amorphous Hf-doped In2O3 (8 cation % Hf)
functional: r2SCAN with HSE06's shift
remark: a learned potential made the glass
RI at 633 nm: 2.132

Ir8PdPt (P4/m)
functional: HSE
lowest ω_opt(Γ) (< 0 if imaginary): 116.2 cm^-1

cubic Y6MgIn (Pm-3)
functional: r²SCAN
distance between nearest yttrium atoms: 3.04 Å
NN Y–In separation: 3.45 Å
NN Y–Mg separation: 3.48 Å

monoclinic Nb4CS5 (C2/m)
functional: r²SCAN
average Nb Bader charge: 1.71 e
average C Bader charge: -1.96 e
average S Bader charge: -0.98 e

orthorhombic OsO2 (Pbcn)
functional: r²SCAN
average volume per atom: 10.3 Å³ per atom
measured: OsO2 (P42/mnm): volume = 10.75 Å³/atom (diffraction)

rhombohedral VMo6 (R-3m)
functional: r²SCAN
unscreened Drude plasma frequency ħω_p: 7.23 eV
position of the lowest plasmon resonance: 11.19 eV
quasi-static Q_LSPR (−ε1/ε2) at 633 nm: 0.05
solar absorptivity of the opaque material: 34 %
light transmittance τv of a 10 nm layer: 14 %
hyperbolic bandwidth: 0.00 eV

tetragonal Rb2K2OAt2 (I4/mmm)
functional: r2SCAN+rVV10
DOS effective mass md* of the conduction band: 0.29 m_e
NC (300 K): 4e+18 cm^-3
energy difference between the first and second conduction bands: 1.22 eV
effective mass (holes): 2.4 m_e
hole DOS mass mdh: 6.8 m_e
valence-band effective DOS at room temperature: 4.5e+20 cm^-3

trigonal AgMgCrCl6 (P-31c)
functional: r2SCAN+U shifted to the HSE06 gap
no(589 nm): 1.99
nc(589 nm): 1.98